Calculated properties

At the r2SCAN+D3(BJ) level, Mg2AgH5 (space group Cmcm) shows an atomic volume of 10.6 Å³ per atom.
At the LDA level, Al₄AsBi₃ (space group Pmm2) shows an atomic volume of 28.6 Å³ per atom.
At the r2SCAN level, Nb₄Cd₃HgO₁₄ (space group C2) shows an atomic volume of 12.9 Å³ per atom.
At the r2SCAN+rVV10 level, SnCdAsP (space group I2₁2₁2₁) shows an atomic volume of 26.5 Å³ per atom.
According to SCAN+rVV10, TaRbSe₂ (space group P-6m2) has an atomic volume of 23.3 Å³ per atom.
According to r2SCAN, Bi₂Sr₂KCs (space group P4mm) has an atomic volume of 48.5 Å³ per atom.
According to r2SCAN+rVV10, Pt2ThSe4 (space group Cmmm) has an atomic volume of 24.5 Å³ per atom.
According to r2SCAN, CaF₂ (calcium fluoride) (space group Fm-3m) has an atomic volume of 13.5 Å³ per atom. Experimentally, it has a volume of 13.50 Å³/atom (100 K, diffraction).
According to PET-MAD-S 1.6 (machine-learned potential), SnAg₃ (space group Imm2) has an atomic volume of 19.0 Å³ per atom. In experiments on SnAg3 (Pmmn), the volume is 18.49 Å³/atom (diffraction).
At the PET-OMat-S (machine-learned potential) level, Zr₂GeC MAX phase shows an atomic volume of 16.6 Å³ per atom.
According to PET-OMAD-S (machine-learned potential), Al₂B₃N₄P (space group Imm2) has an atomic volume of 8.7 Å³ per atom.
According to LDA, MnCdP (space group P4/nmm) (remark: doubtful) has an atomic volume of 14.4 Å³ per atom.